Calculated properties

Ti2AlN MAX phase was studied in PET-OMAD-S (machine-learned potential), where its formation energy per atom equals -1.31 eV/atom. Within r2SCANh, RhAsS (P213) is found to have a formation energy per atom of -0.82 eV/atom. ZnBrCl (I212121) was studied in r2SCAN+rVV10, where its formation energy per atom equals -1.21 eV/atom. LaScAl (P63/mmc) was studied in DFT-PBE, where its formation energy per atom equals -0.23 eV/atom. calcium tungsten oxide (I41/a) was studied in SCAN (remark: doubtful: it includes the strain energy of another functional's geometry), where its formation energy per atom equals -2.88 eV/atom. Measurements on it find a formation enthalpy of -1624.2 kJ/mol (scheelite, 298 K). Mo5Si2P (I4/mcm) (no spin) was studied in DFT-PBE, where its formation energy per atom equals -0.36 eV/atom. CaTiSi2O7·3H2O (P1) was studied in DFT-r2SCAN, where its formation energy per atom equals -2.19 eV/atom. Within rev-vdW-DF2, AcHBr2 (P63/mmc) is found to have a formation energy per atom of -1.66 eV/atom. Within DFT-PBEsol, Li2InGaTe4 (lithium indium gallium telluride) (I-4) is found to have a formation energy per atom of -0.58 eV/atom. YBF (Cmcm) was studied in r2SCAN+rVV10, where its formation energy per atom equals -2.28 eV/atom. Within DFT-r2SCAN, YIr2B2C (I4/mmm) is found to have a formation energy per atom of -0.64 eV/atom. Cu2WO4 (copper tungsten oxide) (P4/nbm) was studied in DFT-r2SCAN, where its formation energy per atom equals -1.41 eV/atom. Pb4S3I2 (R-3m) was studied in vdW-DF-cx, where its formation energy per atom equals -0.58 eV/atom. Within r2SCAN+rVV10, Hg4OF2 (I-42d) is found to have a formation energy per atom of -0.89 eV/atom. Within DFT-PBE, Y3Cu2 (P4/mbm) is found to have a formation energy per atom of -0.17 eV/atom. Ba3Ho4O9 (barium holmium oxide) (R3) was studied in DFT-PBEsol, where its formation energy per atom equals -3.30 eV/atom. Within DFT-HSE06, α-tellurium dioxide is found to have a formation energy per atom of -0.93 eV/atom. Measurements on it find a formation enthalpy of -322.7 kJ/mol. Within DFT-PBEsol, wurtzite beryllia is found to have a formation energy per atom of -2.85 eV/atom. Experiment gives BeO (P63mc) a formation enthalpy of -609.4 kJ/mol (298 K). W2Mo2N3F9 (P1) was studied in r2SCAN+U, where its formation energy per atom equals -1.99 eV/atom. Within DFT-r2SCAN, the Pd-Ga-Al compound Pd3GaAl5 (P3m1) is found to have a formation energy per atom of -0.60 eV/atom. Within DFT-HSE06, zinc cyanamide (P42/mmc) is found to have a formation energy per atom of -0.04 eV/atom. CrVBO7 (P21) was studied in DFT-PBE, where its formation energy per atom equals -2.07 eV/atom. Within DFT-r2SCAN, Ti2GeSi3 (Amm2) is found to have a formation energy per atom of -0.49 eV/atom. CsHf2TiTe2 (cesium hafnium titanium telluride) (P4/mmm) was studied in r2SCAN+rVV10, where its formation energy per atom equals -0.71 eV/atom.